Computed values

We ran the study of a defect in HSE06 (with r2SCAN's lattice and size correction) on the hydrogen interstitial in Ag6SiO4(SO4) in No. 141 and found that its formation energy of interstitial H⁺ at the valence band maximum (HSE06, relative to H2 gas) is -0.05 eV.

When Mn(SeO4)2 in No. 12 is calculated with r2SCAN+rVV10, the elastic modulus c44 is 5.9 GPa, the elastic modulus c55 is 18.5 GPa, the elastic modulus c66 is 9.4 GPa, the elastic modulus c15 is 0.3 GPa, the elastic modulus c25 is -1.4 GPa and the elastic modulus c35 is -10.2 GPa.

When Li2MgPd4Al in No. 166 is calculated with r2SCAN, the Li-site Vzz is 0.00 ×10²¹ V/m², the Mg-site Vzz is 0.07 ×10²¹ V/m², the η of the EFG at Mg is 0.00, the Mg quadrupolar coupling constant CQ (absolute value) is 0.315 MHz, the highest pure quadrupole resonance frequency of magnesium is 0.095 MHz and the Al-site Vzz is -0.28 ×10²¹ V/m².

When MnPd6Ga2 in No. 12 is calculated with r2SCAN, the minimum manganese–palladium bond distance d_min is 2.56 Å and the minimum palladium–gallium bond distance d_min is 2.58 Å.

When TiNb11 in No. 65 is calculated with r2SCAN, the (ρλ)_max (worst transport axis) is 7.55 ×10⁻¹⁶ Ω m².

We ran HSE06 on a slab model of the (100) surface of KAuBr3 (about 11 Å thick, orientation given in the ordered crystal's axes, with iodine in place of the outermost bromine) and found that its calculated smallest direct gap is 0.988 eV.

When InSbTe in No. 166 is calculated with r2SCAN+rVV10, the bulk modulus K is 23 GPa.

We ran r2SCAN on scheelite-type SrMoO4 in I41/a and found that its Sr root mean square displacement (1D RMSD) at 298 K is 0.086 Å, its Mo root mean square displacement (1D RMSD) at 298 K is 0.080 Å and its O root mean square displacement (1D RMSD) at 298 K is 0.104 Å.

When electron carriers in Dy2O2Te in No. 139 is calculated with HSE06, the thermopower S with 1e+18 carriers/cm³ at 600 K is -675 μV K⁻¹, the thermopower S with 1e+19 carriers/cm³ at 600 K is -477 μV K⁻¹, the thermopower S with 1e+20 carriers/cm³ at 600 K is -278 μV K⁻¹ and the thermopower S with 1e+21 carriers/cm³ at 600 K is -85 μV K⁻¹.

We ran r2SCAN on YZn2 in No. 74 and found that its shear modulus of elasticity is 46.4 GPa, its Young's modulus is 115 GPa, its lateral contraction ratio ν is 0.24, its crystallographic density Dx is 6.17 g/cm^3, its bulk modulus B is 72.2 GPa and its universal anisotropy index (5G_V/GR + KV/KR − 6) is 0.20.

We ran r2SCAN+U+rVV10 shifted to the HSE06 gap on Cs3RbCo2Br8 in P-3m1 and found that its no(589 nm) is 1.69 and its index of refraction along c at a wavelength of 589 nm is 1.74.

We ran r2SCAN, for the best-conducting or the mean polarisation on Hf4CN3 in No. 65 and found that its lowest plasmon energy for the electric field along the most conductive direction or averaged over directions is 2.91 eV.

When Y6CTe3S2 in No. 12 is calculated with r2SCAN, the unscreened free-electron (Drude) plasma energy is 3.26 eV, the lowest principal unscreened plasma frequency is 2.18 eV, the lowest plasmon energy is 16.45 eV, the fraction of incident sunlight absorbed by an opaque specimen is 60 %, the luminous transmittance of a 10 nm thick film is 46 % and the spectral width of the hyperbolic regime is 0.18 eV.

When Sc2TiN3 in P-3m1 is calculated with r2SCAN, the volume is 10.6 Å3/atom.

When CrSbS4 in C2/m is calculated with HSE06, the calculated minimum direct band gap is 1.45 eV and the calculated band gap with SOC is 0.87 eV.

When hole carriers in anti-Ruddlesden–Popper Ba4As2O in No. 139 is calculated with r2SCAN + SOC (remark: The undoped crystal's own electrons and holes change the coefficient by 10 μV/K or more up to 10¹⁸ per cm³ at 900 K, and the second set's often at heavier doping and lower temperature too. Those values hang on the gap, and on giving electrons and holes the same relaxation time. r2SCAN usually makes a gap too narrow. HSE06 gives these bands a gap of 1.13 eV), the thermopower S with 1e+18 carriers/cm³ at 900 K is 501 μV K⁻¹, the thermopower S with 1e+19 carriers/cm³ at 900 K is 477 μV K⁻¹, the thermopower S with 1e+20 carriers/cm³ at 900 K is 295 μV K⁻¹ and the thermopower S with 1e+21 carriers/cm³ at 900 K is 155 μV K⁻¹.

We ran r2SCAN on ZnAu2F12 in No. 15 and found that its energy above hull (E_hull) is 0.0 meV per atom, its crystal binding energy relative to isolated atoms is 2.60 eV atom⁻¹, its crystallographic density Dx is 5.82 g/cm^3 and its energy of formation including the spin-orbit interaction is -1.377 eV atom⁻¹.

When Sr2Pt2Sb in No. 71 is calculated with r2SCAN+rVV10, the interband ε2 at 0.5 eV is 25, the interband ε2 at 0.75 eV is 11, the interband ε2 at 1 eV is 9.2, the interband ε2 at 1.25 eV is 13, the interband ε2 at 1.5 eV is 13 and the interband ε2 at 2 eV is 16.

We ran vdW-DF-cx on BiCu3S3 in No. 19 (remark: it relaxed far from the starting structure) and found that its volume is 17.7 Å3/atom. Experiment gives BiCu3S3 (P212121) a volume of 19.26 Å³/atom (diffraction).

When Rb6AgCl5 in No. 12 is calculated with r2SCAN+rVV10, the energy above hull (E_hull) is 65 meV per atom, the crystal binding energy relative to isolated atoms is 3.06 eV atom⁻¹ and the crystallographic density Dx is 3.02 g/cm^3.

When Ca2PdAu6 in No. 164 is calculated with r2SCAN, the interband ε2 at 3 eV is 7.5 and the interband ε2 at 5 eV is 5.3.

We ran r2SCAN on ZrTiO4 in No. 1 and found that its highest electromechanical coupling k² in the thickness-shear mode is 3.4 %, its highest transverse thin-film piezoelectric coefficient e31,f is 1.12 C m⁻² and its (e31,f²/ε)_max is 4.7 GPa.

When Zr3Au2Zn9 in No. 71 is calculated with r2SCAN, the volume is 16.3 Å3/atom.

We ran r2SCAN on Hf4MnFe3 in P4/mmm and found that its minimum hafnium–iron bond distance d_min is 2.71 Å and its minimum hafnium–manganese bond distance d_min is 2.81 Å.

When F-43m zinc selenide (110) deposited on I4mm PZT 50/50 (110) [perovskite (100)], coincidence cell 2 is calculated with r2SCAN+rVV10, the work per unit area to separate the interface into two free surfaces is 0.643 J/m², the shortest interatomic distance across the interface is 1.94 Å and the interfacial dipole shift is 1.13 eV.

When SrGa2B2N in No. 139 (under an applied pressure of 5 GPa) is calculated with HSE06, the lowest optical-branch frequency at the BZ center (negative for an imaginary mode) is 116.1 1/cm.

We ran r2SCAN on Cs2RbAu3 in No. 123 and found that its density-of-states mass of conduction electrons is 0.52 m0, its conduction band effective density of states Nc at room temperature is 9.4e+18 per cm³, its energy separation to the next conduction band is 1.05 eV, its mh* is 0.22 m0, its DOS effective mass m*_DOS (holes) is 0.21 m0 and its valence-band effective DOS at room temperature is 2.4e+18 per cm³.

We ran PBEsol on KYSe2 in No. 160 (remark: without LO-TO splitting) and found that its maximum zone-center phonon frequency (no LO-TO splitting) is 216 1/cm.

When K3Sc3SnSe8 in No. 166 is calculated with r2SCAN+rVV10, the mean Bader basin volume V_Bader of K is 21.5 Å^3, the mean Bader basin volume V_Bader of Sc is 10.8 Å^3, the mean Bader basin volume V_Bader of Sn is 17.0 Å^3 and the mean Bader basin volume V_Bader of Se is 36.2 Å^3.

When BiZnO2F in No. 99 is calculated with r2SCAN, the Bi-site Vzz is -32.9 ×10²¹ V/m², the η of the EFG at Bi is 0.00, the Bi quadrupolar coupling constant CQ (absolute value) is 336 MHz, the highest pure quadrupole resonance frequency of bismuth is 55.9 MHz, the Zn-site Vzz is 3.01 ×10²¹ V/m² and the η of the EFG at Zn is 0.00.

When a zinc atom occupying a gallium lattice site in LiAgGa2O4 in No. 164 is calculated with r2SCAN, against HSE06's band edges, the depth of the impurity acceptor level above the top of the valence band is 0.56 eV and the trap depth of the deepest defect level, relative to the nearest band edge is 0.56 eV.

When RaSr2S3 in P-3m1 is calculated with r2SCAN+rVV10, the minimum strontium–sulfur bond distance d_min is 3.04 Å and the minimum radium–sulfur bond distance d_min is 3.23 Å.